Computed values

Formula, Space group, Case, Method, Remark, Electron effective mass m* [m_0], experiment
MgGeN2, P3m1, -, DFT-LDA, -, 0.15, -
ZnO, -, +0.8% biaxial strain in the (0001) plane, WC, -, 0.15, unstrained ZnO (P63mc): electron mass 0.28 m_e (density-of-states)
wurtzite ZnS, P63mc, -1% biaxial strain in the (11-20) plane, rev-vdW-DF2, -, 0.18, unstrained ZnS (P63mc): electron mass 0.28 m_e (experimental value quoted from Madelung's 1992 compilation)
AgRbTe, "Pmma, orthorhombic", -, r²SCAN, -, 0.45, -
antiperovskite Ca3NSb, -, -, DFT-LDA, -, 0.14, -
zinc-blende CdS, F-43m, at 4 GPa, GGA-PBEsol, -, 0.12, CdS (P63mc) at ambient pressure: electron mass 0.2 m_e (at Γ)
MnMgI6, "R3, rhombohedral", -, r2SCAN+rVV10, -, 1.27, -
Y2O3, "R-3c, rhombohedral", "-2.4% biaxial strain in the (11-20) plane, other dimensions held", WC, -, 0.51, -
AlBN2, "P-4m2, tetragonal", +1% biaxial strain in the (110) plane, GGA-PBEsol, -, 0.43, -
HfSiC2, "P3m1, trigonal", -1.6% biaxial strain in the (0001) plane, revPBE, -, 0.41, -
YGaN2, P3m1, -, r²SCAN, -, 0.16, -
MgAl2O4 spinel, Fd-3m, "-4.5% biaxial strain in the (001) plane, other dimensions held", TPSS, -, 0.39, -
GaAl3N4, I-42m, -, GGA-PBEsol, doubtful, 0.38, -
Sc2InN3, I4/mmm, -, GGA-PBEsol, doubtful, 0.28, -
AlB3N4, "P-43m, cubic", -, r²SCAN, -, 0.40, -
TiZr2HfSO7, "C2, monoclinic", -, WC, -, 0.86, -